First-principles data

Crystal & Symmetry & Case & lab value & Theory & Result \\
\hline
HfTiCN & P4/mmm, tetragonal & (001)-plane biaxial strain: -1% & - & PET-MAD-S 1.6 (machine-learned potential) & lowest optical phonon at the zone centre (negative if imaginary) 199.2 cm⁻¹ \\
InAuPdSn & P3m1 & - & - & PBEsol & lowest optical phonon at the zone centre (negative if imaginary) 83.50 cm⁻¹; resistivity from phonons at 300 K (in the basal plane) 9.537 μΩ cm; resistivity from phonons at 300 K (along c) 21.25 μΩ cm; electron-phonon coupling constant λ 0.550; electrons' mean free path at 300 K 9.082 nm \\
HfZrSc2O7 & Cmc2_1, orthorhombic & - & - & SevenNet-0+D3(BJ) (machine-learned potential) & lowest optical phonon at the zone centre (negative if imaginary) -173.3 cm⁻¹ \\
Ca2AsI & R-3m, rhombohedral & - & - & PBEsol & lowest optical phonon at the zone centre (negative if imaginary) 62.11 cm⁻¹; mean electronic relative permittivity 6.572; mean lattice thermal conductivity at 300 K 1.932 W/(m K); lattice thermal conductivity across the c axis at 300 K 2.242 W/(m K); lattice thermal conductivity along the c axis at 300 K 1.313 W/(m K); mean lattice thermal conductivity at 300 K with a single isotope of each element 1.939 W/(m K) \\
Hg2Pt & P4/mmm, tetragonal & - & - & LDA & lowest optical phonon at the zone centre (negative if imaginary) 51.44 cm⁻¹ \\
half-Heusler ScNiSb & F-43m & at 10 GPa & ScNiSb (F-43m) at ambient pressure: thermal conductivity = 8.1 W/(m K) (295 K, measured total) & PBEsol & lowest optical phonon at the zone centre (negative if imaginary) 232.6 cm⁻¹; mean lattice thermal conductivity at 300 K 24.13 W/(m K); mean lattice thermal conductivity at 300 K with a single isotope of each element 25.15 W/(m K) \\
GaSbBP3 & P3m1, trigonal & - & - & PET-OMat-S (machine-learned potential) & lowest optical phonon at the zone centre (negative if imaginary) 46.12 cm⁻¹ \\
γ-titanium monoaluminide & P4/mmm, tetragonal & - & TiAl (phase not stated): resistivity = 48.5 μΩ cm (fused sample) & r2SCAN & lowest optical phonon at the zone centre (negative if imaginary) 278.3 cm⁻¹; resistivity from phonons at 300 K (in the basal plane) 14.51 μΩ cm; resistivity from phonons at 300 K (along c) 26.51 μΩ cm; electron-phonon coupling constant λ 0.384; electrons' mean free path at 300 K 6.112 nm \\
marcasite-type ruthenium diarsenide & - & (001)-plane biaxial strain: +2% & unstrained RuAs2 (Pnnm): thermal conductivity = 16 W/(m K) (polycrystal, 295 K, laser flash) & PET-MAD-S 1.6 (machine-learned potential) & lowest optical phonon at the zone centre (negative if imaginary) 126.2 cm⁻¹; mean lattice thermal conductivity at 300 K 28.08 W/(m K); mean lattice thermal conductivity at 300 K with a single isotope of each element 31.13 W/(m K) \\
hcp rhenium & - & (10-10)-plane biaxial strain: +1.5% & unstrained Re (P63/mmc): electron–phonon coupling constant = 0.46 (by McMillan's formula, McMillan formula from Tc and Debye temperature) & PBEsol & lowest optical phonon at the zone centre (negative if imaginary) 66.01 cm⁻¹; electron-phonon coupling constant λ 0.773; electrons' mean free path at 300 K 5.020 nm \\
ZrAlB4 & Pmmm & -1% biaxial strain in the (001) plane & - & PET-MAD-S 1.6 (machine-learned potential) & lowest optical phonon at the zone centre (negative if imaginary) 154.9 cm⁻¹ \\
WVTa2C2 & P3m1, trigonal & - & - & PBEsol & lowest optical phonon at the zone centre (negative if imaginary) 74.30 cm⁻¹ \\
D022 NbAl3 & I4/mmm & -1% uniaxial strain along [110] & - & PBEsol & lowest optical phonon at the zone centre (negative if imaginary) 174.6 cm⁻¹ \\
SiC & P-6m2 & - & - & rev-vdW-DF2 & lowest optical phonon at the zone centre (negative if imaginary) 66.12 cm⁻¹ \\
hcp elemental silver & P6_3/mmc, hexagonal & - & Ag (Fm-3m): resistivity = 1.63 μΩ cm (293 K), resistivity = 1.59 μΩ cm (bulk), electron–phonon coupling constant = 0.13 (recommended thermodynamic lambda) & PBEsol & lowest optical phonon at the zone centre (negative if imaginary) 73.00 cm⁻¹; resistivity from phonons at 300 K (in the basal plane) 2.055 μΩ cm; resistivity from phonons at 300 K (along c) 1.915 μΩ cm; electron-phonon coupling constant λ 0.146; electrons' mean free path at 300 K 43.65 nm \\
Pb2Mo & P6_222, hexagonal & - & - & LDA & lowest optical phonon at the zone centre (negative if imaginary) 51.20 cm⁻¹ \\
Al2PtRh & P4/mmm, tetragonal & - & - & r2SCAN & lowest optical phonon at the zone centre (negative if imaginary) 104.8 cm⁻¹ \\
tetragonal zirconium oxide & - & - & thermal conductivity = 3 W/(m K) (tetragonal (Y-TZP), ceramic, yttria-stabilised), thermal conductivity = 2.5 W/(m K) (tetragonal, ceramic, 293 K, Y2O3-stabilised (Y-TZP)), thermal conductivity = 2.3 W/(m K) (TZP ceramic) & PBEsol & lowest optical phonon at the zone centre (negative if imaginary) 117.5 cm⁻¹; mean lattice thermal conductivity at 300 K 5.641 W/(m K); lattice thermal conductivity across the c axis at 300 K 6.290 W/(m K); lattice thermal conductivity along the c axis at 300 K 4.343 W/(m K); mean lattice thermal conductivity at 300 K with a single isotope of each element 5.662 W/(m K) \\
D022 tantalum trialuminide & - & - & - & PET-OMAD-S (machine-learned potential) & lowest optical phonon at the zone centre (negative if imaginary) 169.3 cm⁻¹ \\
Al2GaAs2Sb & I-4m2, tetragonal & - & - & PBEsol & lowest optical phonon at the zone centre (negative if imaginary) 64.07 cm⁻¹ \\
BaCuAs & P-6m2, hexagonal & - & - & SevenNet-0 (machine-learned potential) & lowest optical phonon at the zone centre (negative if imaginary) 83.11 cm⁻¹ \\
α-diplatinum silicide & - & at a pressure of 7.5 GPa & - & PBEsol & lowest optical phonon at the zone centre (negative if imaginary) 150.3 cm⁻¹ \\
ordered CdS0.5Se0.5 & P-4m2, tetragonal & +1.2% [100]/[001] shear strain & - & MACE-MPA-0 (machine-learned potential) & lowest optical phonon at the zone centre (negative if imaginary) 43.23 cm⁻¹ \\
L12 scandium trialuminide & - & at a pressure of 10 GPa & - & PBE+D2 & lowest optical phonon at the zone centre (negative if imaginary) 264.0 cm⁻¹ \\